Calculated properties

AgPN$_2$ (space group I$\bar{4}$2d), electron carriers / HSE06 + SOC / S (900 K, doping 1e+18 cm⁻³): -548 μV/K / S (900 K, doping 1e+19 cm⁻³): -352 μV/K / S (900 K, doping 1e+20 cm⁻³): -169 μV/K
LaNi$_6$Ga$_6$ (space group Immm) / r2SCAN / Ni–Ga nearest-neighbor distance: 2.47 Å / nearest-neighbour spacing d(Ni–Ni): 2.50 Å / nearest-neighbour spacing d(Ga–Ga): 2.56 Å / La–Ga nearest-neighbor distance: 2.89 Å
LaAuBi (space group R$\bar{3}$m) / r2SCAN+rVV10 / bulk elastic modulus: 67 GPa
Ti$_2$NbIr (space group Fm$\bar{3}$m) / r2SCAN / ε″ (interband, 0.5 eV): 111 / ε″ (interband, 0.75 eV): 88 / ε″ (interband, 1 eV): 32 / ε″ (interband, 1.25 eV): 22 / ε″ (interband, 1.5 eV): 24 / ε″ (interband, 2 eV): 23
orthorhombic magnesium germanium nitride, Ge-site Ir (Ir$_\text{Ge}$), site fraction 1/8 / mBEEF / computed largest energy gap near the Fermi level: 0.712 eV / computed E$_{gap}$ (HOMO-LUMO): 0.502 eV; vs observed: MgGeN2 (Pna21): band gap = 4.28 eV (film, optical transmittance)
hexagonal K2SiF6 (space group P63mc) / r2SCAN / m*$_{DOS}$ (electrons): 0.55 m0 / effective DOS N$_c$ (T = 300 K): 1e+19 cm^-3 / energy offset of the second conduction band from the first: 1.70 eV / m$_h$*: 19 m0 / m$_h$* (DOS): 25 m0 / effective density of states in the valence band at 300 K: 3.1e+21 cm^-3
Cu2Sb-type manganese aluminum germanide (001) surface (space group P4/nmm) / PBEsol / E$_{surf}$: 1.47 J/m2
RaPH (space group R3m) / r2SCAN+rVV10 shifted to the HSE06 gap / n(0): 2.36 / electronic dielectric constant: 5.57 / n at 589 nm: 2.81 / long-wavelength birefringence: 0.113 / 589 nm birefringence: 0.303 / lowest photon energy with direct absorption coefficient α$_{dir}$ ≥ 1 μm⁻¹: 2.00 eV
Cu$_2$Al$_2$SeS$_3$ (space group C2), temp. 300 K / r2SCAN / frequency at which the normalised accumulated lattice thermal conductivity for 100 nm crystallites reaches 50%: 50 cm⁻¹ / frequency at which the normalised accumulated lattice thermal conductivity for 100 nm crystallites reaches 90%: 138 cm⁻¹
Au$_2$InGa$_3$ (space group P$\bar{4}$m2) / r2SCAN / formation energy: -0.22 eV per atom
La4Sb3 (space group I-43d) / PBEsol + SOC / SC gap: 0.19 meV / relative variation of the superconducting energy gap Δ: 23 % / London magnetic penetration depth: 120 nm / coherence length: 140 nm / phonon-enhanced Sommerfeld coefficient: 30 mJ/(K² mol of formula units) / total density of states at E$_F$ (spin up + spin down): 1.17 per eV per atom
Fe2SiO4 (space group Pnma) / r2SCANh / bulk elastic modulus: 144 GPa; vs observed: bulk modulus = 134 GPa (fayalite, single crystal, pressure derivative assumed 4, static compression XRD)